DFT results

BLYP run on MgNi2Al (space group Fm-3m), (110) surface, 4.1 Å film finished: E_vac − E_F = 3.45 eV
r²SCAN run on tetragonal Pd2Si2Y (space group I4/mmm) finished: Eliashberg coupling constant λ = 0.38, share of the total EPC constant due to the three lowest-frequency phonon branches = 37 %, superconducting T_c = 0.19 K, superconducting critical temperature T_c (anisotropic calculation) = 0.23 K, critical temperature T_c estimated with McMillan's equation = 0.22 K, Allen-Dynes superconducting critical temperature = 0.22 K; vs experiment: superconducting temperature = 0.46 K
HSE run on monoclinic BiRbS4Si (space group P2_1/c) finished: calculated VBM–CBM gap = 2.71 eV
r²SCAN run on monoclinic GdO8Se2V (space group P2_1/m) finished: effective valence band density of states (300 K) = 4.6e+19 per cm³, energy separation to the next valence band of the same spin = 0.08 eV, depth of the opposite-spin valence-band top below the VBM = 0.01 eV
v2-sregTM run on rhombohedral calcium nitride bromide (Ca2NBr) (space group R3m) finished: calculated VBM–CBM gap = 2.52 eV
r2SCAN+rVV10 shifted to the HSE06 gap run on triclinic C30H34N8O8 (space group P-1) finished: direct absorption edge (α = 1 μm⁻¹) = 3.53 eV, calculated absorption onset energy minus bandgap = 0.01 eV, direct absorption edge (α = 10 μm⁻¹) = 3.53 eV, 589 nm absorption coefficient due to k-conserving transitions = 0.00 per μm, ideal solar cell efficiency for a 0.5 μm thick absorber with direct absorption only = 1.0 %
r²SCAN run on ZrAg2Zn (space group F-43m) finished: formation energy from the elements = -0.09 eV/atom
r2SCAN+rVV10 run on Pt (100) (Fm-3m) grown on Nd2O2S (01-11) (P-3m1) (remark: this method failed a lab check: work of separation) finished: work of separation W_sep = 1.77 J/m2
GGA-PBEsol run on monoclinic BrNaO2 (space group C2/c), with the lattice vectors of NaO2Cl finished: bulk modulus = 32 GPa
r²SCAN run on Sr2SF2 (space group P-3m1) finished: pressure derivative of the band gap = 50.1 meV/GPa, calculated band gap volume deformation potential = -3.08 eV, calculated direct band gap deformation potential ∂E_g,dir/∂ln V = -3.14 eV, bulk modulus −V(∂P/∂V) = 61.4 GPa
r2SCAN+U+rVV10 run on In2CrSnBr6 (space group P-1) finished: calculated lowest direct bandgap = 1.74 eV, calculated band gap with SOC = 1.56 eV
r²SCAN run on a-Zn0.6B0.4O1.2/GaN insulator-semiconductor interface (remark: a learned potential made the glass) finished: mass density of the insulator = 3.85 g cm⁻³, electronic dielectric constant of the gate insulator = 2.88
r2SCAN+U run on SrCuMn2O5 (space group Pnma) finished: volumetric mass density = 5.45 g cm⁻³, energy relative to competing phases = 40 meV/atom
r²SCAN run on ZrAs (space group R3m) finished: worst-axis ρ_0λ = 85.5 ×10⁻¹⁶ Ω m²
MACE-MPA-0 (machine-learned potential) run on Mo6CoCu (space group Pm-3) finished: volume = 14.9 Å3/atom
r2SCAN+rVV10 with HSE06 band edges run on monoclinic GeSSe (space group P2_1/c), missing germanium atom (v_Ge), at the chemical potential limit most favorable to the defect (remark: further charges may be stable) finished: defect formation energy ΔH_D,q (q = +2, E_F = E_V) = 0.13 eV, defect formation energy ΔH_D,q (q = +1, E_F = E_V) = 1.20 eV, defect formation energy ΔH_D,q (q = 0, E_F = E_V) = 2.09 eV, defect formation energy ΔH_D,q (q = -1, E_F = E_V) = 3.73 eV, defect formation energy ΔH_D,q (q = -2, E_F = E_V) = 5.53 eV, defect formation energy ΔH_D,q (q = -4, E_F = E_V) = 11.57 eV
r2SCAN+rVV10 run on rhombohedral AgAsI6Li2 (space group R3) finished: E_above_hull = 30 meV/atom, E_coh = 2.47 eV/atom, volumetric mass density = 5.08 g cm⁻³, E_form (SOC) = -0.637 eV/atom
PET-MAD-S 1.6 (machine-learned potential) run on Hf3Te2Se (space group R32) finished: formation energy from the elements = -0.89 eV/atom
r²SCAN run on monoclinic Cu3O14P4 (space group P2_1/c) finished: formation energy from the elements = -1.74 eV/atom
r²SCAN run on NaCl-type AsPa finished: distance between the nearest protactinium and arsenic atoms = 2.89 Å
r²SCAN run on Ba3MgZn (space group Cmcm) finished: electric field gradient V_zz at Mg = 0.11 ×10²¹ V/m², asymmetry parameter η of the Mg EFG tensor = 0.09, Mg quadrupolar coupling magnitude = 0.512 MHz, frequency of the uppermost Mg NQR line = 0.153 MHz, electric field gradient V_zz at Zn = 0.73 ×10²¹ V/m², asymmetry parameter η of the Zn EFG tensor = 0.13
GGA-PBEsol run on Pb3Se2Te (space group P2/m), neutral Pb vacancy (site 4 of 4), 24-atom cell, from the pure elements finished: E_form = 2.11 eV
r2SCAN+rVV10 run on orthorhombic CaCuSrTe3 (space group Cmcm) finished: avg. Bader charge (Sr) = 1.49 e, avg. Bader charge (Ca) = 1.44 e, avg. Bader charge (Cu) = 0.17 e, avg. Bader charge (Te) = -1.03 e
r²SCAN run on Nb3V2W4 (space group P-3m1) finished: plasma frequency ω_p = 6.10 eV, v_F,rms = 5.11 ×10⁵ m/s, product of electrical resistivity ρ and carrier mean free path λ = 7.64 ×10⁻¹⁶ Ω m², lowest Drude plasma frequency = 5.69 eV, maximum Drude plasma frequency = 6.30 eV, product of bulk resistivity and mean free path (ρ_0λ) along the optimal axis = 7.23 ×10⁻¹⁶ Ω m²
r2SCAN+rVV10 run on monoclinic C2H8CuMoN2O4 (space group P2_1/c) finished: avg. Bader charge (N) = -1.13 e, avg. Bader charge (H) = 0.24 e, avg. Bader charge (Cu) = 1.19 e, avg. Bader charge (Mo) = 2.68 e, avg. Bader charge (C) = 0.34 e, avg. Bader charge (O) = -1.05 e
HSE06 + spin-orbit coupling run on K3BP2 (space group C2/c), electrons finished: thermoelectric power at 900 K and a carrier density of 1e+18 cm⁻³ = -690 uV/K, thermoelectric power at 900 K and a carrier density of 1e+19 cm⁻³ = -492 uV/K, thermoelectric power at 900 K and a carrier density of 1e+20 cm⁻³ = -296 uV/K, thermoelectric power at 900 K and a carrier density of 1e+21 cm⁻³ = -110 uV/K
PET-OMat-S (machine-learned potential) run on rocksalt magnesium selenide (space group Fm-3m), -3% [111] uniaxial strain finished: lowest zone-center optical phonon frequency (negative if imaginary) = 184.1 cm-1
r²SCAN run on Fe0.25Sn0.75Pt3 (space group Pm-3m), random alloy finished: avg. NN spacing (Fe–Pt) = 2.78 Å, avg. NN spacing (Sn–Pt) = 2.84 Å
r²SCAN run on tetragonal Mo6VW (space group P4/mmm) finished: interband ε_2 at 0.5 eV = 40, interband ε_2 at 0.75 eV = 24, interband ε_2 at 1 eV = 28, interband ε_2 at 1.25 eV = 32, interband ε_2 at 1.5 eV = 34, interband ε_2 at 2 eV = 28
HSE06+BSE run on trigonal CaF6MnZn (space group P312) finished: E_B of the lowest-lying direct exciton = 1.729 eV, refractive index at 589 nm including excitonic effects = 1.474
r²SCAN run on tetragonal La4OZn2 (space group I4/mmm) finished: bulk modulus = 58 GPa
r²SCAN run on monoclinic MoTaW4 (space group P2_1/m), neutral antisite tungsten on the molybdenum sublattice (W_Mo), supercell size: 24 atoms finished: mean density of states in a window of roughly ±0.4 eV centred on E_F = 0.376 states/eV per atom